Calculated properties

We ran PBEsol on Mo1 N2 Nb1 (space group P6₃/mmc) and found that its volume per atom is 10 Å^3/atom.
As measured, CsCrF4 (P-62m) has a volume of 17.28 Å³/atom (293 K, diffraction). When CsCrF4 (space group P-1) is calculated with r2SCAN+U, the volume per atom is 18 Å^3/atom.
When Cu6 P5 Zr2 (space group I4/mmm) is calculated with r²SCAN, the volume per atom is 14 Å^3/atom.
We ran r²SCAN on La3HgN (space group Imma) (no spin) and found that its volume per atom is 27 Å^3/atom.
We ran PBEsol on B2 rhodium aluminide (1.5 GPa) and found that its volume per atom is 13 Å^3/atom.
We ran r²SCAN on Cd2 Pt1 Y1 (space group Fm3̄m) and found that its volume per atom is 20 Å^3/atom.
Measurements on Hg2TeO3 (Pma2) find a volume of 19.69 Å³/atom (diffraction). We ran r2SCAN+rVV10 on mercury(I) tellurite (space group Pma2) and found that its volume per atom is 19 Å^3/atom.
When Be1 Mg1 (space group Pmma) is calculated with PBEsol, the volume per atom is 15 Å^3/atom.
We ran r²SCAN on Mo1 Na1 O3 (space group Pnma) and found that its volume per atom is 11 Å^3/atom.
When unstrained Si2N2O (Cmc21) is measured, the volume is 11.76 Å³/atom (diffraction). When sinoite (disilicon dinitride oxide) (uniaxial [010] strain of +3%) is calculated with PBEsol, the volume per atom is 12 Å^3/atom.
In experiments on CaMgSi2O6 (C2/c), the volume is 10.98 Å³/atom (diffraction). When calcium magnesium metasilicate (space group R3̄) is calculated with PBE, the volume per atom is 11 Å^3/atom.
When Cd3 Rb2 (space group P3̄) is calculated with r2SCAN+rVV10, the volume per atom is 49 Å^3/atom.
In experiments on MnSiN2 (Pna21), the volume is 10.83 Å³/atom (diffraction). When manganese silicon nitride (space group I4̄2d) is calculated with r²SCAN, the volume per atom is 11 Å^3/atom.
When Br1 Cl3 Mn2 (space group P2₁) is calculated with r2SCAN+U, the volume per atom is 24 Å^3/atom.
We ran r²SCAN on δ-Al₃Ni₂ (space group P3̄m1) (6 GPa) and found that its volume per atom is 13 Å^3/atom.
When Bi1 Cl1 F6 Rb1 (space group P1̄) is calculated with r²SCAN, the volume per atom is 18 Å^3/atom.